Computed values

r²SCAN + SOC gives ordered AgTe0.5S0.5 (space group P21, #4) a spin splitting ΔE_VB of 120 meV, a spin-orbit-induced spin splitting in the conduction band of 25 meV and a conduction-band spin-splitting constant α of 0.59 eV Å.
evGW@r²SCAN gives Hg2Mg4SeTe5 (space group P3m1, #156) (+1.6% uniaxial strain parallel to [11-20]) a calculated energy band gap of 0.82 eV.
GGA-PBEsol gives Zr2As (zirconium arsenide) (space group I4/mmm, #139) (P = 16 GPa) a N(E) within ~0.2 eV of E_F of 0.528 states/eV per atom.
r²SCAN+D3(BJ) predicts that a 2D form of Nb2RhS6 (niobium rhodium sulfide) (space group C2/m, #12) (1 layer thick) has a cleavage energy of 0.45 J/m2.
GGA-PBEsol gives InGa2Ge (indium gallium germanide) (space group R-3m, #166) a mean atomic volume of 20.1 A^3/atom.
r²SCAN gives CrTi4S8 (chromium titanium sulfide) (space group C2/m, #12) a magnetization M of 0.00 μ_B/atom.
HSE06 + SOC gives conduction electrons in SrZnSi (strontium zinc silicide) (space group P63/mmc, #194) a 900 K Seebeck coefficient when doped to 1e+20 carriers per cubic centimeter of -11 uV/K and a 900 K Seebeck coefficient when doped to 1e+21 carriers per cubic centimeter of -64 uV/K.
r²SCAN+U+rVV10 gives Cs3CoCl7 (cesium cobalt chloride) (space group P21/c, #14) a ⟨q_Bader⟩(Cs) of 0.87 e, a ⟨q_Bader⟩(Co) of 1.31 e and a ⟨q_Bader⟩(Cl) of -0.56 e.
r²SCAN+U gives EuRh2As2 (europium rhodium arsenide) (space group I4/mmm, #139) a critical temperature for antiferromagnetic order of 103 K. When EuRh2As2 (I4/mmm) is measured, the Néel temperature is 47 K (for Eu, of the Eu moments, by magnetic susceptibility, on a single crystal).
r²SCAN with HSE06 band edges predicts that a platinum vacancy (V_Pt) in BaPt2S3 (barium platinum sulfide) (space group P41212, #92) (in the growth limit that most favours this defect) has a defect formation energy E^f for a mid-gap Fermi level of 0.95 eV.
r²SCAN+rVV10 predicts that ordered InAs0.5P0.5 (space group P2/m, #10) has a mean atomic volume of 27.1 A^3/atom.
r²SCAN+U gives Nd3FeO6 (neodymium iron oxide) (space group Cmc21, #36) (for T = 600 K) a phononic part of the thermal conductivity for heat flow along the crystallographic a axis of 2.2 W m⁻¹ K⁻¹, a κ_ph ∥ b of 2.0 W m⁻¹ K⁻¹ and a LTC along the c-axis of 2.9 W m⁻¹ K⁻¹.